DFT results

- Ti5ZnBi2 (space group I4/mcm, no. 140): r2SCAN average Bader volume of Ti 13.6 Å3, average Bader volume of Zn 20.2 Å3, average Bader volume of Bi 30.3 Å3
- ZnMnCrS4 (space group Imma, no. 74): r2SCAN ω_max 386 cm⁻¹, average phonon frequency ⟨ω⟩ 225 cm⁻¹, θD (from mean phonon frequency) 433 K, widest phononic band gap 0 cm⁻¹, zero-point energy 41.9 meV atom⁻¹, constant-volume specific heat capacity at 298 K 0.521 J/g·K
- SrIrCuSi2 (space group I-4m2, no. 119): r2SCAN Im ε_inter at ħω = 0.5 eV 50, Im ε_inter at ħω = 0.75 eV 44, Im ε_inter at ħω = 1 eV 23, Im ε_inter at ħω = 1.25 eV 22, Im ε_inter at ħω = 1.5 eV 12, Im ε_inter at ħω = 2 eV 5.7
- PtCrSnO6 (space group P42nm), at 300 K: r2SCAN lattice contribution to the thermal conductivity parallel to a 23 W/m·K, κL,b 23 W/m·K, phonon thermal conductivity parallel to c 25 W/m·K
- cubic CdSe(110)/SrBiO3(10-1) stack: r²SCAN+rVV10 with HSE06 band edges ΔEv (film relative to the substrate) 0.482 eV, ΔEc (film relative to the substrate) 0.782 eV
- Y2Ir3Al9 (space group C2/c, no. 15): r2SCAN Drude plasma energy ħΩ_p 3.37 eV, rms band velocity at the Fermi level 4.91 ×10⁵ m/s, ρ0λ product 22.6 ×10⁻¹⁶ Ω m², lowest free-carrier plasma energy 2.26 eV, Drude plasma energy (maximum over directions) 3.91 eV, product of resistivity and electron mean free path along the most favourable axis 17.5 ×10⁻¹⁶ Ω m²
- a-Fe67Ta18B15: r2SCAN (remark: a learned potential made the glass) gravimetric density 9.932 g/cm3, mean coordination number (MCN) 12.19, mean bond distance 2.567 Å, E_form 0.048 eV per atom
- CsLiPuO3 (space group P2_1/m, no. 11): r²SCAN+U μ_0M_s 0.43 T
- rhombohedral Al2O3(0001) covered by LaPt2(111): r²SCAN+rVV10 (remark: this method failed a lab check: work of separation) W_sep 2.43 J/m²
- CuHgO2 (space group C2/m, no. 12): r²SCAN+U+rVV10, by a search for non-collinear orders net magnetic moment (non-collinear calculation) 0.00 μB per formula unit
- LiYS2 (space group I41/amd): B1WC theoretical energy gap 2.9 eV
- Zr2Nb (space group P4/nmm), neutral Zr vacancy (13-fold site), 24-atom cell: r2SCAN mean outward NN displacement Δr around the defect -0.001 Å, largest displacement of a host atom 0.082 Å
- Mg2AsP7 (space group P1): HSE06 ΔHf -0.4 eV per atom
- Sr2CaPd3Sb4 (space group P-4m2, no. 115), 121Sb nuclear gamma resonance (NGR) spectrum: r²SCAN+rVV10 mean IS (vs. InSb) 0.24 mm/s
- Sc2Ru (space group P4/mmm, no. 123): r2SCAN volumetric mass density 5.407 g/cm3, lattice parameter a 3.236 Å, c-axis lattice parameter 11.21 Å, avg. distance from Sc to its 8 NNs 3.010 Å
- Ca2Ni4GeP3 (space group P-4m2): r2SCAN Drude plasma energy ħΩ_p 4.64 eV, rms band velocity at the Fermi level 4.74 ×10⁵ m/s, ρ0λ product 11.2 ×10⁻¹⁶ Ω m², lowest free-carrier plasma energy 3.97 eV, Drude plasma energy (maximum over directions) 4.94 eV, product of resistivity and electron mean free path along the most favourable axis 9.93 ×10⁻¹⁶ Ω m²
- Y2IrSn6 (space group Cmmm): r2SCAN worst-axis ρ0λ 31.3 ×10⁻¹⁶ Ω m²
- NbVMn2 (space group P4/mmm, no. 123): r2SCAN modulus of elasticity in shear 54.9 GPa, modulus of elasticity in tension 136 GPa, Poisson ratio (ν) 0.24, volumetric mass density 7.29 g/cm3, bulk modulus (K) 85.4 GPa, AU 0.03
- HgBe3O4 (space group Cm, no. 8): r²SCAN+rVV10 ΔHf -2.3 eV per atom
- Al2CS (space group I-42d, no. 122), S_C: r²SCAN with HSE06 band edges (remark: further charges may be stable) (2+/+) thermodynamic transition level above the valence band edge 2.34 eV, (2+/+) thermodynamic transition level below the conduction band edge 0.18 eV, (+/0) thermodynamic transition level above the valence band edge 2.48 eV, (+/0) thermodynamic transition level below the conduction band edge 0.05 eV
- Y2Sc2HfN5 (space group R-3m, no. 166): r2SCAN volumetric mass density 6.79 g/cm3, decomposition energy ΔEd (compound minus competing phases) 51 meV atom⁻¹, energy of cohesion 6.71 eV per atom, DOS at EF 0.13 per eV per atom
- Sr2FeWO6 (space group P-1, no. 2): r²SCAN+U hole mass along an axis tilted 10° from [011] 8.3 m0, effective hole mass along a direction 9° from the a axis 23 m0
- UIr2Si2 (space group P4/nmm), (100) surface, 8.1 Å film: r2SCAN (remark: not the ground state; doubtful) surface formation energy 1.8 J/m²
- In0.6875Ga0.3125As0.75P0.25/In0.9375Ga0.0625P heterojunction grown on InP(001): HSE06 with spin–orbit coupling ΔEc (second layer relative to the first layer) 0.291 eV, ΔEv (first layer relative to the second layer) 0.351 eV, theoretical Eg(first layer) 0.723 eV, theoretical Eg(second layer) 1.36 eV
- TiTaRhIr (space group I-4m2, no. 119): r2SCAN d(log moment)/d(log volume) 4.73, bulk modulus (K) 246 GPa
- YNiPd2Ga4 (space group R-3m, no. 166): r2SCAN N(EF) 0.39 per eV per atom
- In2Te (space group P-3m1, no. 164), In_Te^{×}, 54-atom supercell, In-rich conditions: r2SCAN (remark: doubtful) defect formation enthalpy ΔHf 0.4 eV
- La(111) deposited on ZrC(110) (rock salt type): r²SCAN+rVV10 interfacial distance 2.30 Å
- BaInP (space group P3m1, no. 156): r²SCAN+rVV10 electron effective mass for density of states calculations 1.8 m0, effective density of states in the conduction band at 300 K 6e+19 cm^-3, E_CB2 − E_CB1 0.56 eV, effective mass (holes) 0.32 m0, density-of-states mass md* for holes 0.54 m0, valence-band effective DOS at 300 K 1e+19 cm^-3
- Ba2YInSe5 (space group Cmc2_1, no. 36): r2SCAN lattice parameter a 4.288 Å, unit cell dimension b 18.995 Å, c-axis lattice parameter 13.450 Å; vs measured: a = 4.252, b = 18.74, c = 13.271 Å (153 K, diffraction, on the paper's own axes)
- half-Heusler YNiBi, pressurized to 4 GPa: PBEsol theoretical energy gap 0.2 eV
- GaAlB2P4 (space group Amm2): PBEsol directionally averaged hole effective mass (harmonic mean) 0.272 m0, G_Hill 78.54 GPa, E_VRH 192.4 GPa, Voigt-Reuss-Hill Poisson ratio ν_VRH 0.225, HV (empirical estimate) 11.86 GPa